First-principles data

## monoclinic CuFe<sub>2</sub>O<sub>2</sub>(PO<sub>4</sub>)<sub>2</sub> [P2<sub>1</sub>/c]
r²SCAN+U results
density: 3.90 g/cm³

## Ti2Ir5Pt [Pbam]
r2SCAN meta-GGA results
Ti 3d partial density of states at the Fermi level per eV per Ti atom: 0.27
Ir 5d partial density of states at the Fermi level per eV per Ir atom: 0.50
Pt 5d partial density of states at the Fermi level per eV per Pt atom: 0.27

## monoclinic ordered GaTe<sub>0.125</sub>Se<sub>0.375</sub>S<sub>0.5</sub> [Pm], neutral antisite gallium on the selenium sublattice (Ga<sub>Se</sub>) (site 2 of 3), pure-element reservoirs, 32-atom supercell
optPBE-vdW results
remark: doubtful: it includes the strain energy of another functional's geometry
energy of formation: 2.86 eV

## monoclinic Sc<sub>4</sub>Bi<sub>2</sub>SbTe [P2/m]
r²SCAN+rVV10 results
imaginary dielectric function ε<sub>2</sub> (interband only) at 3 eV: 14
imaginary dielectric function ε<sub>2</sub> (interband only) at 5 eV: 7.8

## Ag3ZrCl7 [Cm]
r²SCAN+rVV10 results
average Bader charge of Ag: 0.60 e
average Bader charge of Zr: 2.43 e
average Bader charge of Cl: -0.61 e

## rhombohedral TlTe [R3m]
r²SCAN+rVV10 results
cell volume per atom: 37.1 Å³/atom
experiment: TlTe (I4/mcm): volume 32.37 Å³/atom (diffraction)

## YbIrSn [P-62m]
r2SCAN meta-GGA results
B<sub>0</sub>: 117 GPa

## hexagonal ScCo<sub>3</sub>B<sub>2</sub> [P6/mmm], ε = +3% along [11-20], all other strain components zero
HSE06 hybrid DFT results
density of states N(E) averaged over approximately E<sub>F</sub> ± 0.2 eV: 0.239 states/eV per atom
E<sub>strained</sub> − E<sub>unstrained</sub>: 10.89 meV/atom
applied uniaxial stress (σ > 0 for tension): 11.65 GPa

## monoclinic Sr<sub>2</sub>ScCrO<sub>6</sub> [C2/m]
r²SCAN+U results
N<sub>V</sub> (300 K): 1.3e+20 per cm³
splitting between the top valence band and the next same-spin band: 0.48 eV
separation of the valence-band edges of the two spin channels: 0.28 eV

## BaMnAsF [P4/nmm], (101) surface, ending in As over MnF, from the bulk band edges
r2SCAN meta-GGA results
conduction band minimum below the vacuum level: 2.93 eV

## rhombohedral ordered Sn<sub>0.5</sub>Ge<sub>0.5</sub>Te [R3m], temperature: 300, bands: hse06, carriers: holes, doping: 19
phonons at Γ and the response to a field (r²SCAN+rVV10) results
total (electronic + ionic) dielectric constant passed to AMSET: 157.7
effective polar optical phonon energy: 17 meV

## monoclinic La<sub>4</sub>BiSbTe<sub>2</sub> [P2/m]
r²SCAN+rVV10 results
heat of formation: -1.66 eV atom⁻¹